With r²SCAN, we obtain for ZrVSi (P4/nmm) a ΔH_f of -0.81 eV/atom.

Calculations on BaBeGe₂S₆ (C2, #5) with r2SCANh yield a ΔH_f of -0.98 eV/atom.

With r²SCAN, we obtain for chalcopyrite ZnGeP2 (I-42d) a ΔH_f of -0.29 eV/atom. Experimentally, ZnGeP2 (I-42d) has a formation enthalpy of -96.7 kJ/mol.

Calculations on CuAu₇ (R3, #146) with r²SCAN yield a ΔH_f of 0.04 eV/atom.

Calculations on elpasolite Cs₂LiYBr₆ with r2SCAN+rVV10 yield a ΔH_f of -2.10 eV/atom.

Calculations on CoGa₃ (P4₂/mnm, #136) with GGA-PBE yield a ΔH_f of -0.26 eV/atom. Measurements on CoGa3 (P42/mnm) find a formation enthalpy of -118 kJ/mol, or -0.305 eV per atom (by high-temperature direct synthesis calorimetry).

With r2SCAN+rVV10, we obtain for CsNaSn₂O₃ (R32, #155) a ΔH_f of -1.59 eV/atom.

With GGA-PBEsol, we obtain for Ag₄TeSeS₆ (Pm, #6) a ΔH_f of 0.01 eV/atom.

Calculations on Cs₃BaF₅ (I4/mcm, #140) with r²SCAN yield a ΔH_f of -3.15 eV/atom.

Calculations on PrSeI (Pnma, #62) with GGA-PBE yield a ΔH_f of -1.63 eV/atom.

Calculations on NaCa₄(BO₃)₃ (Pm, #6) with r²SCAN yield a ΔH_f of -3.01 eV/atom.

With GGA-PBEsol, we obtain for TiAlRu₂ (P4/mmm, #123) a ΔH_f of -0.73 eV/atom.

Calculations on CeOs4B4 (P42/nmc) with GGA-PBE yield a ΔH_f of -0.32 eV/atom.

With LDA, we obtain for calcite LuBO3 (R-3c) (remark: doubtful: it includes the strain energy of another functional's geometry) a ΔH_f of -3.36 eV/atom.

Calculations on MnInO₃ (Cc, #9) with r2SCAN+U yield a ΔH_f of -1.93 eV/atom.

Calculations on TmLuO₃ (R32, #155) with GGA-PBEsol yield a ΔH_f of -3.64 eV/atom.